lithium triborate in #1 by r²SCAN -> volume per atom 8.1 Å3/atom [experimental value: LiB3O5 (Pna21): volume 9.06 Å³/atom (298 K, diffraction)]
CsNb3Te6 in #2 by r²SCAN -> volume per atom 36.0 Å3/atom
CsReN2S in Pbcm by r²SCAN -> volume per atom 26.0 Å3/atom
Mo2PtCu in #99 by r²SCAN -> volume per atom 14.7 Å3/atom
fluorite-type SrCl2 in Fm-3m, -1.5% uniaxial strain along [111] by GGA-PBE -> volume per atom 29.3 Å3/atom [experimental value: unstrained SrCl2 (Fm-3m): volume 28.23 Å³/atom (diffraction)]
lead metaniobate in #162 by PET-MAD-S 1.6 (machine-learned potential) -> volume per atom 14.6 Å3/atom [experimental value: PbNb2O6 (R3m): volume 13.62 Å³/atom (diffraction)]
RbLuS2 in #166 by r²SCAN -> volume per atom 26.1 Å3/atom [experimental value: volume 26.25 Å³/atom (293 K, diffraction)]
Sr2Pd4As2SbP in #99, +1.6% biaxial strain in the (100) plane by GGA-PBE -> volume per atom 21.1 Å3/atom